DFT results

Compound, Symmetry, System, Theory, Volume [Å³/atom], experiment
NbOBrI2, "C2/m, monoclinic", -1% biaxial strain in the (010) plane, r²SCAN+D3(BJ), 28.8, -
NbW2Mo9, "Immm, orthorhombic", -, hybrid DFT (HSE06), 15.6, -
chalcopyrite MgGeAs2, -, -, Hartree-Fock, 25.5, -
La3FeAlS7, P63, -, DFT (r2SCAN), 22.8, -
Mg4Pt2PdZn, R-3m, -, r²SCAN+rVV10+SOC, 15.6, -
Ta2Nb2C3, R3m, -, hybrid DFT (HSE06), 12.2, -
GeSi5, "I-4m2, tetragonal", -2.4% uniaxial strain along [001], DFT (PBEsol), 20.2, -
Sr3Pd4Sn4, "Immm, orthorhombic", -, DFT (r2SCAN), 25.9, -
MnCo2Zn, Fm-3m, -, DFT (r2SCAN), 11.7, -
Ca2RhZn3, "R-3m, rhombohedral", -, DFT (r2SCAN), 18.6, -
Y3N2, "R-3m, rhombohedral", -, r²SCAN+rVV10, 18.4, -
rosenhahnite (Ca3Si3O8(OH)2), -, -, DFT (r2SCAN), 11.6, volume = 11.67 Å³/atom (diffraction)
C5H5F3Zr, P21/m, at 1.5 GPa, rVV10, 10.4, -
Rb2TcCl2F4, C2/m, -, DFT (r2SCAN), 21.2, -
Y5Ir3, "P4/ncc, tetragonal", -, DFT (r2SCAN), 23.6, -
La2Ni4AlSi3, P-4m2, -, DFT (r2SCAN), 16.4, -
YRu4As2P10, "P1, triclinic", -, DFT (PBEsol), 15.5, -
CaLu2ZrS6, "C2/m, monoclinic", -, DFT (r2SCAN), 24.8, -
NiAs-type TiTe, -, -, BEEF-vdW, 21.5, volume = 20.34 Å³/atom (diffraction)
ordered Si0.5Ge0.5, "P-4m2, tetragonal", -, PET-OMAD-S (machine-learned potential), 21.2, -
TaFe, "Pm-3m, cubic", -, DFT (r2SCAN), 14.3, -
Li2SrSiTe4, "I-42m, tetragonal", -, HSE06+D3, 27.7, -
MgBe2N2, "P-3m1, trigonal", -, DFT (r2SCAN), 7.6, volume = 7.70 Å³/atom (diffraction)
Co2PdTe6, P-31m, -, r²SCAN+rVV10, 23.1, -